First-principles data

tetragonal scheelite BiVO4 in I41/a by DFT-r2SCAN => calculated least direct gap 2.49 eV, calculated band gap with spin-orbit coupling 2.28 eV
8-MnP4 in C2/c by DFT-HSE06 => calculated least direct gap 1.65 eV, calculated band gap with spin-orbit coupling 1.65 eV [measured: band gap = 0.28 eV (monoclinic 8-layer (8L), single crystal, thermal gap, twice the resistivity activation energy, resistivity vs temperature)]
Co2O(CO3)2 in C2 by DFT-HSE06 => calculated least direct gap 3.10 eV
Te2SO7 in Pmn21 by DFT-HSE06 => calculated least direct gap 4.56 eV, calculated band gap with spin-orbit coupling 4.34 eV, calculated least direct gap with spin-orbit coupling 4.46 eV
SrBiO2I in Cmcm by DFT-HSE06 => calculated least direct gap 4.27 eV, calculated band gap with spin-orbit coupling 3.69 eV, calculated least direct gap with spin-orbit coupling 3.84 eV
Ba6Sr3Pb3Cu6Sn6Sb2S32 in P1 by DFT-HSE06 => calculated least direct gap 2.18 eV, density 4.51 g/cm³, energy above competing phases 17 meV/atom
TbMn2O5 in Pbam by DFT-HSE06 (remark: 4f levels left out) => calculated least direct gap 3.12 eV [measured: optical gap = 1.7 eV (approximate, ellipsometry)]
NiGaO3 in P-1 by r2SCAN+U => calculated least direct gap 0.90 eV
GdHoCu2O2S2 in P4mm by DFT-HSE06 (remark: 4f levels left out) => calculated least direct gap 2.70 eV
Be2Si2As3P in C2 by DFT-HSE06 => calculated least direct gap 1.67 eV
Sr2ZnNpS5 in Cmc21 by DFT-HSE06 => calculated least direct gap 2.54 eV
VN2O7 in P21/c, no spin by r2SCAN+U+rVV10 => calculated least direct gap 1.41 eV
cubic perovskite rubidium cobalt trifluoride by HSEsol => calculated least direct gap 4.85 eV
LiSc2SbO6 in R3 by DFT-HSE06 => calculated least direct gap 5.70 eV, calculated band gap with spin-orbit coupling 5.65 eV, calculated least direct gap with spin-orbit coupling 5.69 eV
Na4Cr2O8·3H2O in Fdd2 by DFT-HSE06 => calculated least direct gap 4.50 eV, calculated band gap with spin-orbit coupling 4.50 eV
CaCu2F8 in I422 by DFT-HSE06 => calculated least direct gap 4.00 eV, calculated band gap with spin-orbit coupling 3.83 eV
MnB2O4 in P21/c by DFT-HSE06 => calculated least direct gap 6.05 eV
MgIn2SnAs4 in I-42m by DFT-HSE06 => calculated least direct gap 0.92 eV
Rb2Zn2Si8O19 in C2 by DFT-HSE06 => calculated least direct gap 6.39 eV, calculated band gap with spin-orbit coupling 6.22 eV
Ra2NpPuO6 in Fm-3m by DFT-HSE06 => calculated least direct gap 2.75 eV
molybdic oxide (MoO3) in R-3 by DFT-HSE06 => calculated least direct gap 4.23 eV [measured: MoO3 (orthorhombic alpha-MoO3, Pnma): smallest direct gap = 3.2 eV (nanostructure, diffuse reflectance spectroscopy)]
Cs2Pd3Se4 in Fmmm by DFT-HSE06 => calculated least direct gap 2.08 eV
Au4SiP8 in I41/a by DFT-r2SCAN => calculated least direct gap 1.17 eV, calculated band gap with spin-orbit coupling 0.82 eV
zinc orthoarsenite (Zn3As2O6) in P21/c by DFT-HSE06 => calculated least direct gap 5.15 eV, calculated band gap with spin-orbit coupling 5.15 eV
Sb2TeSe2 in R3m by DFT-HSE06 => calculated least direct gap 0.50 eV, calculated band gap with spin-orbit coupling 0.16 eV
mercury(I) tungstate (Hg2WO4) in C2/c by r2SCANh => calculated least direct gap 2.96 eV, calculated band gap with spin-orbit coupling 2.81 eV, density 9.44 g/cm³, energy above competing phases -35 meV/atom
SrHf(BO3)2 in R-3 by DFT-HSE06 => calculated least direct gap 7.18 eV
BaZn2O3 in Immm by DFT-HSE06 => calculated least direct gap 3.66 eV
Li3ReH8 in Cm by DFT-HSE06 => calculated least direct gap 3.44 eV, calculated band gap with spin-orbit coupling 3.36 eV, calculated least direct gap with spin-orbit coupling 3.47 eV
SrCa2SbO6 in R-3 by DFT-HSE06 => calculated least direct gap 0.58 eV
CsMgBeClF4 in R3m by DFT-HSE06 => calculated least direct gap 7.11 eV, density 3.56 g/cm³
RaIrF6 in R-3 by DFT-HSE06 => calculated least direct gap 2.23 eV